Task: give the experimental result for HoAlGe (Cmcm, Z = 4, 295 K, powder X-ray diffraction).
Answer: unit cell volume 237.9 Å³

Q: What unit cell volume has been measured for ZrTiF6 (Fm-3m, 32 atoms per cell, diffraction)?
A: 553.4 Å³.

Q: What unit cell volume has been measured for Ba4Sb3LiO12 (Im-3m, Z = 2)?
A: 554.8 Å³.

Q: What unit cell volume has been measured for Ni18Bi3AsS16 (arsenohauchecornite, I4/mmm, Z = 2)?
A: 1140 Å³.

Task: give the experimental result for Mo3Ga (A15, Pm-3n, 8 atoms per cell).
Answer: unit cell volume 120.8 Å³

Q: What unit cell volume has been measured for Na2Po (fluorite type, Fm-3m, Z = 4)?
A: 417.3 Å³.

Task: give the experimental result for Yb4Rh7Ge6 (U4Re7Si6 type, Im-3m, Z = 2).
Answer: unit cell volume 562.3 Å³

Task: give the experimental result for LiMgSb (cubic MgAgAs type (C1b, half-Heusler), F-43m, 12 atoms per cell, X-ray powder diffraction).
Answer: unit cell volume 291.2 Å³

Task: give the experimental result for K2SnCl6 (cubic, Fm-3m, Z = 4).
Answer: unit cell volume 1000 Å³

Task: give the experimental result for ZnTe (zincblende, F-43m, 8 atoms per cell).
Answer: unit cell volume 227.2 Å³

Task: give the experimental result for TmMn2Ge2 (I4/mmm, 10 atoms per cell, polycrystal, 300 K, powder X-ray diffraction).
Answer: unit cell volume 169.2 Å³

Task: give the experimental result for CsHgBr3 (Pm-3m, 5 atoms per cell, diffraction).
Answer: unit cell volume 192.1 Å³

Task: give the experimental result for Co2FeGa (L2_1, Fm-3m, Z = 4).
Answer: unit cell volume 188.8 Å³

Task: give the experimental result for SrYSi4N7 (P63mc, Z = 2, diffraction).
Answer: unit cell volume 300.8 Å³

Task: give the experimental result for CsPrS2 (R-3m, hexagonal axes, 12 atoms per cell).
Answer: unit cell volume 373.1 Å³

Q: What unit cell volume has been measured for RbCuO (I4/mmm, Z = 8, diffraction)?
A: 529.1 Å³.

Task: give the experimental result for Ta2Tl4S11 (P-1, 34 atoms per cell, diffraction).
Answer: unit cell volume 875.1 Å³

Q: What unit cell volume has been measured for Bi2K (C15 (Cu2Mg type), Fd-3m, Z = 8)?
A: 857.4 Å³.

Task: give the experimental result for CrAgP2S6 (P2/c, 20 atoms per cell, diffraction).
Answer: unit cell volume 406.4 Å³

Task: give the experimental result for HfC (Fm-3m, Z = 4).
Answer: unit cell volume 100.2 Å³

Q: What unit cell volume has been measured for HgPo (Fm-3m, Z = 4, diffraction)?
A: 244.1 Å³.

Task: give the experimental result for C10H10NO3 (P-1, Z = 2, 150 K, diffraction).
Answer: unit cell volume 440 Å³

Q: What unit cell volume has been measured for ZnTe (zincblende, F-43m, Z = 4, 300 K)?
A: 230.3 Å³.

Task: give the experimental result for Rb2CdSiO4 (C2221, 128 atoms per cell, diffraction).
Answer: unit cell volume 2106 Å³